Computed values

formula	space group	case	method	remark	result	experimental value
TiV₄W₃	P4/mmm, tetragonal	-	r²SCAN	-	nearest neighbours (V–W) 2.65 Å; nearest neighbours (Ti–V) 2.68 Å	-
C₁₀H₈N₂O₃S	P-1, triclinic	-	HSE06	-	theoretical least direct gap 3.79 eV; theoretical band gap with spin-orbit coupling 3.76 eV	-
ordered Zr₀.₅Ti₀.₅FeIrIn	P-4m2, tetragonal	-	HSE06	doubtful: it includes the strain energy of another functional's geometry	formation energy -0.31 eV per atom	-
Cu3VO4	I-42m	-	r²SCAN+SOC	The undoped crystal's own electrons and holes change the coefficient by 10 μV/K or more up to 10²⁰ per cm³ at 600 K and up to 10²⁰ at 900 K, and the second set's often at heavier doping and lower temperature too. Those values, of which some even have their sign reversed, hang on the gap, and on giving electrons and holes the same relaxation time. r2SCAN usually makes a gap too narrow. HSE06 gives these bands a gap of 1.79 eV	undoped conductivity over relaxation time (a, 300 K) 0.0011 ×10¹⁸ per Ω m s; undoped conductivity over relaxation time (a, 600 K) 0.19 ×10¹⁸ per Ω m s; undoped conductivity over relaxation time (a, 900 K) 1.3 ×10¹⁸ per Ω m s; undoped conductivity over relaxation time (c, 300 K) 0.0012 ×10¹⁸ per Ω m s; undoped conductivity over relaxation time (c, 600 K) 0.20 ×10¹⁸ per Ω m s; undoped conductivity over relaxation time (c, 900 K) 1.3 ×10¹⁸ per Ω m s	-
PtSi₄P₄	P1, triclinic	-	r²SCAN	-	formation energy -0.29 eV per atom	-
tetragonal Ba₂YTaO₆	-	-	r²SCAN	-	theoretical least direct gap slope with log volume -3.53 eV; hydrostatic bulk modulus 146 GPa	Ba2YTaO6 (Fm-3m): bulk modulus 157 GPa (powder, synchrotron X-ray diffraction in a diamond anvil cell)
β-Zr₂N₂S(0001)/monoclinic barium bismuthate (20-1)	-	-	r²SCAN+rVV10 with HSE06 band edges	-	valence offset (film less substrate) 0.68 eV; conduction offset (film less substrate) 1.52 eV	-
Mg₃Nb₆O₁₁	P-3m1, trigonal	-2.25% biaxial strain parallel to (0001), zero out-of-plane strain	HSE06	-	theoretical smallest direct gap 1.686 eV; energy relative to the unstrained cell 19.77 meV/atom; mean in-plane stress, positive in tension -12.14 GPa	-
rock-salt SnSe	-	Hf(Sn), Hf doping level: 3.7%	TPSSh	doubtful	net spin moment of the cell 0.000 μB	-
InGa4PSb4	I-4	-	r²SCAN	-	hole mass (harmonic mean over directions) 0.079 m_e	-
P4/nmm PaAs2(001) on Fm-3m NiO(100)	-	-	r²SCAN+rVV10	-	shortest distance across 2.43 Å; interface dipole 1.05 eV	-
UNi₄In	F-43m, cubic	-	r²SCAN	-	net spin moment (with spin-orbit coupling) 0.53 μB per formula unit	-
Cs₃LiTi₇O₁₆	P1, triclinic	Ce(Li)	r²SCAN with HSE06 band edges	further charges may be stable	zero phonon line (hole capture at charge +2) 3.00 eV; relaxation energy (hole capture at charge +2) 0.75 eV; mean phonon energy (hole capture at charge +2) 76 meV; lower bound on the Huang Rhys factor (hole capture at charge +2) 9.9; emission peak if radiative (hole capture at charge +2) 2.25 eV	-
Ti₄Co₅Al	P4/mmm, tetragonal	-	r²SCAN	-	shear modulus 95.9 GPa; Young's modulus 241 GPa; Poisson ratio 0.25; density 6.57 g/cm³; hydrostatic bulk modulus 164 GPa; universal anisotropy index 0.03	-
La₄O₄Se₃	Amm2, orthorhombic	(010) surface plane, terminated by 2 Se (out of La₄O₄Se₃) over La₄O₄Se₂ (out of La₄O₄Se₃) and La₄O₄Se₃, from the bulk band edges	HSE06	-	surface electron affinity 3.51 eV	-
TiSe₃	P2₁/m, monoclinic	n-type conduction	HSE06+SOC	-	Seebeck coefficient at 600 K (doping 1e+18 per cm³) -348 μV/K; Seebeck coefficient at 600 K (doping 1e+19 per cm³) -458 μV/K; Seebeck coefficient at 600 K (doping 1e+20 per cm³) -276 μV/K; Seebeck coefficient at 600 K (doping 1e+21 per cm³) -112 μV/K	-